DFT results

crystal	space group	case	method	remark	result	observed
TaCuGe2	P4/nmm	-	r²SCAN	-	EFG V_zz (Ta) -7.14 ×10²¹ V/m²; electric field gradient asymmetry η at the tantalum nucleus 0.00; Ta quadrupolar coupling magnitude 547 MHz; frequency of the uppermost Ta NQR line 117 MHz; EFG V_zz (Cu) 2.19 ×10²¹ V/m²; electric field gradient asymmetry η at the copper nucleus 0.00	-
LaF3	P-3c1	-	r²SCAN	-	static ε_r 14.9	static permittivity = 13 (hexagonal)
beta-Si3N4	P63/m	+2.25% shear strain between [0001] and [1-100]	HSE06	-	theoretical direct band gap 6.025 eV	unstrained Si3N4 (cubic spinel, Fd-3m): band gap = 4.8 eV (powder, soft X-ray absorption and emission spectroscopy)
PdTe2 (palladium ditelluride)	P-3m1, No. 164	-	r2SCAN+rVV10	-	sum of the elastic compliance constants s11 and s12 at 0 K 7.79 1/TPa; compliance coefficient S13 (0 K) -4.44 1/TPa; compliance coefficient S33 (0 K) 18.9 1/TPa	-
shandite-type Ni3Sn2S2	R-3m, No. 166	-	r²SCAN	-	plasma frequency along the a axis 3.7 eV; c-axis plasma frequency 2.4 eV	-
BaBe2(BO3)F3	P6_3, No. 173	-	r²SCAN	-	E above hull 0.0 meV per atom; cohesive energy (E_coh) 6.07 eV per atom; calculated density 3.83 g/cm³	-
wurtzite GaN	P63mc	Mn on Ga's site next to Si on Ga's site	HSE06	shallow levels aren't counted	maximum stable charge 2 e; minimum stable charge 0 e	-
Sr2PbTe3	Immm	-	r2SCAN+rVV10	-	E_f -1.51 eV per atom	-
monoclinic silver antimony disulfide	C2/c, No. 15	(110) face	r2SCAN+rVV10	-	surface energy σ 0.47 J/m^2	-
cubic Ca3BiN (100)/B1 KI (100) heterostructure	-	-	r2SCAN+rVV10 with HSE06 band edges	-	ΔE_v (film relative to the substrate) 4.24 eV; ΔE_c (film relative to the substrate) 0.238 eV	-
Al2VS4	C2/m, No. 12	-	r²SCAN	-	bulk modulus K 83 GPa	-
W2B/GaN (000-1) stack	-	-	r²SCAN	-	interface energy E_int 2.59 J/m^2	-
Y6GeAs2Te3	C2/m, No. 12	-	r2SCAN+rVV10	-	DOS-weighted average of E − E_F over occupied As 4s states -11.34 eV; per-atom electron population of the occupied As(4p) states 4.0; DOS-weighted average of E − E_F over occupied As 4p states -3.24 eV; per-atom electron population of the occupied Te(5s) states 1.6; DOS-weighted average of E − E_F over occupied Te 5s states -12.45 eV; per-atom electron population of the occupied Te(5p) states 4.6	-
hexagonal ZnO (10-10)/4H SiC (11-20) interface	-	-	r2SCAN+rVV10	-	W_sep 2.80 J/m^2; shortest cross-interface distance d_min 1.70 Å; interface dipole energy -1.38 eV	-
BaLaBS4	P2_1/m, No. 11	-	r²SCAN	-	√⟨u_a²⟩ of Ba at 298 K 0.131 Å; √⟨u_b²⟩ of Ba at 298 K 0.106 Å; u_rms of Ba along c at 298 K 0.096 Å; √⟨u_a²⟩ of La at 298 K 0.100 Å; √⟨u_b²⟩ of La at 298 K 0.117 Å; u_rms of La along c at 298 K 0.087 Å	-
FeCoB2	Pmc21	(102) surface	r²SCAN	on the FeB side of (102), O next to Fe, H to B, Co and Fe	activation barrier E_a for H2O(ads) dissociation calculated with the r2SCAN functional 1.10 eV; energy barrier for dissociating gaseous H2O on the surface (r²SCAN) 0.47 eV; adsorption energy ΔE_ads of H2O dissociated into neighboring fragments, calculated with r2SCAN -0.16 eV; TS energy for H2O bond scission calculated with the r2SCAN meta-GGA 0.475 eV	-